Simulation summary

monoclinic Ca₂ScPuN₄ (P2/m, no. 10) by r²SCAN → nearest-neighbour Pu–N distance 2.12 angstrom, nearest-neighbour Sc–N distance 2.21 angstrom, nearest-neighbour Ca–N distance 2.46 angstrom
C3H3O2N4I (P-1) by r²SCAN+rVV10 → principal EFG component Vzz at the I site 137 ×10²¹ V/m², asymmetry parameter of the electric field gradient at I 0.15, I quadrupolar coupling constant CQ (absolute value) 2283 MHz, highest-frequency I NQR line 682 MHz
rhombohedral YBiMg₂O₆ (R3, no. 146) by r²SCAN (remark: signs depend on the cell's orientation) → electronic contribution to the Pockels coefficient r13 -0.77 pm/V, electronic contribution to the Pockels coefficient r22 -1.74 pm/V, electronic contribution to the Pockels coefficient r33 2.17 pm/V, electronic contribution to the Pockels coefficient r51 -0.81 pm/V, electronic contribution to the Pockels coefficient r11 -0.82 pm/V, electronic contribution to the Pockels coefficient r41 0.00 pm/V
rhombohedral CaFe₂Ti₂(PO₄)₆ (01-12) surface (R3, no. 146), CaO (out of CaO₃) termination above O, from the bulk band edges by r²SCAN → surface ionization energy 7.70 eV
triclinic CuInSnTe₃Se (P1, no. 1) by optB88-vdW (remark: doubtful: it includes the strain energy of another functional's geometry) → heat of formation -0.23 eV/atom
NbMoZn4 (F-43m) by r²SCAN → cell volume per atom 14.2 Å^3/atom
tetragonal MoPt₁₂Al₃ (P4/mmm, no. 123) by r²SCAN → total magnetic moment per atom 0.05 μ_B/atom
orthorhombic KLaUS₄ (Imma, no. 74) by r²SCAN+rVV10 → electron effective mass along the a axis 4.4 m0, electron mass parallel to the c-axis 4.7 m0, electron effective mass along b 9.0 m0
monoclinic C₂₀H₈Br₂O₂ (P2₁/c, no. 14) by HSE06 → computed band gap Eg 1.83 eV
rhombohedral Na₄ErY₃Se₈ (R-3m, no. 166) by r²SCAN+rVV10 → electron eff. mass (ab plane) 0.50 m0, electron mass parallel to the c-axis 0.73 m0
monoclinic Fe₄NiRh (C2/m, no. 12) by r²SCAN → Ni local moment 0.94 μ_B, Rh local moment 0.97 μ_B
tetragonal Sr₃Sc₂O₅Te (P4/mmm, no. 123) by SevenNet-l3i5 (machine-learned potential) → c44 29.21 GPa, ν (Hill average) 0.304, speed of sound (longitudinal, polycrystalline) 5.203 km s⁻¹, vt (polycrystal) 2.759 km s⁻¹, Debye characteristic temperature from elastic data 350.7 K
tetragonal TiNbAl₂ (P4/mmm, no. 123) by r²SCAN+SOC → mean density of states in a window of roughly ±0.4 eV centred on EF 0.565 states/eV per atom
monoclinic Ag₂CrF₇ (C2/c, no. 15) by r²SCAN+U → Nv at 300 K 1.7e+20 per cm³, separation of the two highest valence bands in the VBM spin channel 0.00 eV, energy offset to the valence-band maximum of the other spin channel 0.39 eV
triclinic AgP₁₅ (P-1, no. 2), oxygen substitutional on phosphorus (O_P), Wyckoff 2i, x = 0.37, y = 0.55, z = 0.63, growth conditions giving the defect its lowest formation energy by r²SCAN+rVV10 with HSE06 band edges → energy of formation for net charge +1 with the electron chemical potential at the VBM 0.54 eV, energy of formation for net charge 0 with the electron chemical potential at the VBM 1.77 eV, energy of formation for net charge -1 with the electron chemical potential at the VBM 2.73 eV
AlB2-type hafnium diboride (P6/mmm, no. 191) by r²SCAN → c33 458.6 GPa, c44 270.1 GPa, ν (Hill average) 0.129, speed of sound (longitudinal, polycrystalline) 7.281 km s⁻¹, vt (polycrystal) 4.752 km s⁻¹, Debye characteristic temperature from elastic data 722.7 K [lab value: Poisson's ratio = 0.12 (polycrystal), Debye temperature = 550 K]
rhombohedral zinc telluride (R3m, no. 160) by N12 (remark: doubtful) → average high-frequency dielectric constant 8.465, n∞ (orientational average) 2.909 [lab value: ZnTe (F-43m): refractive index = 2.79 (at 1064 nm); ZnTe (sphalerite, F-43m): electronic permittivity = 7.28]
bismuthinite (bismuth sulfide) by PBEsol (remark: the highest of several in any direction) → LO(Γ) frequency 289 cm⁻¹
orthorhombic C₁₂H₈N₂O₆S (Pmn2₁, no. 31) by r²SCAN+rVV10 → effective mass of electrons 4.20 m0
tetragonal CuInGeSe₄ (I-4, no. 82) by Boltzmann equation in the hybrid HSE06 → coherence fraction κC/κL at 300 K (HSE06, BTE) 1.37 %, ratio of largest to smallest principal lattice thermal conductivity at 300 K from the phonon Boltzmann equation at the HSE06 level 1.60, lattice contribution to the thermal conductivity at 300 K, minimized over direction (Boltzmann equation, HSE06 hybrid functional) 4.13 W m-1 K-1, mean relative phonon linewidth at 300 K (BTE, HSE06) 1.95 %, average lattice thermal conductivity at 300 K (HSE06) 4.96 W m-1 K-1
RbNaThCl6 (P-31c) by r²SCAN with spin–orbit coupling → energy separation of the spin-split valence bands 0.00 meV, valence-band spin-splitting coefficient α 0.00 eV Å, conduction-band spin splitting 0.00 meV, spin-splitting coefficient αCB 0.00 eV Å
triclinic Sb₈Se₃S₉ (P-1, no. 2) by r²SCAN+rVV10 → r.m.s. amplitude of vibration of sulfur parallel to the a axis at 298 K 0.111 angstrom, RMS atomic displacement (S, b axis, 298 K) 0.120 angstrom, rms vibrational amplitude of sulfur in the c direction at 298 K 0.124 angstrom
orthorhombic ScTiCu (Cmmm, no. 65) by PET-OMat-S (machine-learned potential) (remark: without LO-TO splitting) → highest Γ-point phonon frequency 252 cm⁻¹
P-3m1 Sb2Te(0001) on R3m GeTe(11-20) by r²SCAN+rVV10 (remark: this method failed a lab check: work of separation) → work of separation per unit area 0.33 J/m^2